formula & space group & experiment & method & remark & net moment [μB/atom] \\
\hline
cubic nickel iodine boracite (Ni$_3$B$_7$O$_{13}$I) & - & - & r2SCAN+U & - & 0.0 \\
FeCo5 & Cmmm & - & r²SCAN & - & 2.0 \\
tetragonal LaCoSi & P4/nmm, #129 & - & GGA-PBEsol & - & 0.1 \\
CsCl-type GdAg & Pm-3m & - & r²SCAN & - & 0.0 \\
Y5Co4Cu & P4/mmm & - & WC & - & 0.2 \\
lacunar spinel GaV$_4$Se$_8$ & F$\bar{4}$3m, #216 & GaV4Se8 (rhombohedral distorted lacunar spinel, R3m): saturation moment per atom 0.06538 μB (1.8 K, SQUID magnetometry) & BLYP & - & 0.4 \\
RaTeO4 & Pbcn & - & r²SCAN & - & 0.0 \\
monoclinic LaPuH$_5$ & Cc, #9 & - & r²SCAN & - & 0.0 \\
NbNi2Ru & P4/mmm & - & r²SCAN & - & 0.1 \\
tetragonal Co$_4$AgRu$_5$ & P4/mmm, #123 & - & GGA-PBEsol & doubtful & 0.3 \\
tetragonal V$_5$S$_4$ & I4/m, #87 & - & r²SCAN & - & 0.0 \\
monoclinic K$_2$NaBP$_2$ & C2/m, #12 & - & HSE & - & 0.0 \\